Calculated properties

tetragonal potassium cobalt neptunium oxide K$_2$CoNpO$_6$ in I4/mmm by r2SCAN+U -> formation energy from the elements -2.1 eV/atom
orthorhombic Sr$_2$Ba$_3$CaN$_2$Sb$_2$ in Fmmm by PET-OMat-S (machine-learned potential) -> formation energy from the elements -0.9 eV/atom
hexagonal intermetallic Ni$_5$Cu in P-6m2 by PBEsol -> formation energy from the elements 0.0 eV/atom
orthorhombic intermetallic ScAgZn$_{10}$ in Pmmm by r2SCAN -> formation energy from the elements -0.1 eV/atom
orthorhombic intermetallic TiW$_2$Al$_6$ in C222 by PET-MAD-S 1.6 (machine-learned potential) -> formation energy from the elements -0.1 eV/atom
tetragonal hafnium molybdenum boride Hf$_2$MoB$_2$ in P4/mbm by r2SCAN -> formation energy from the elements -0.7 eV/atom
CsCl-type rhodium aluminide by r2SCAN+D3 -> formation energy from the elements -1.2 eV/atom; vs experimental value: formation enthalpy = -212.7 kJ/mol, or -1.102 eV/atom (powder, direct synthesis calorimetry)
orthorhombic mercury zinc iodide HgZnI$_2$ in Cmme by r2SCAN+rVV10 -> formation energy from the elements -0.4 eV/atom
orthorhombic tantalum phosphide Ta$_2$P$_5$ in Pnma by r2SCAN -> formation energy from the elements -0.6 eV/atom
LiPaTiO5 in C2/c by r2SCAN -> formation energy from the elements -3.3 eV/atom
monoclinic magnesium cadmium selenide MgCd$_2$Se$_3$ in C2/m by r2SCAN+rVV10 (remark: doubtful: it includes the strain energy of another functional's geometry) -> formation energy from the elements -0.9 eV/atom
tetragonal intermetallic Zr$_2$CuAu in P4mm by r2SCAN -> formation energy from the elements -0.4 eV/atom
orthorhombic indium gallium nitride InGaN$_2$ in Pmc2$_1$ by r2SCAN -> formation energy from the elements -0.3 eV/atom
Hf20BC4N15 in R3m, no spin by r2SCAN -> formation energy from the elements -1.7 eV/atom
orthorhombic zirconium antimonide Zr$_3$Sb in Pmmn by optB86b-vdW (remark: doubtful: it includes the strain energy of another functional's geometry) -> formation energy from the elements -0.4 eV/atom
orthorhombic barium indium arsenide Ba$_5$In$_2$As$_6$ in Pbam by r2SCAN+rVV10 -> formation energy from the elements -1.2 eV/atom